First-principles data

LiBaAl3N4 (space group P-1)
functional: an estimate of Ce³⁺'s light (PBEsol ΔSCF and a learned potential's force constants, scaled to measurement)
estimated Ce³⁺ 5d→4f emission energy: 2.38 eV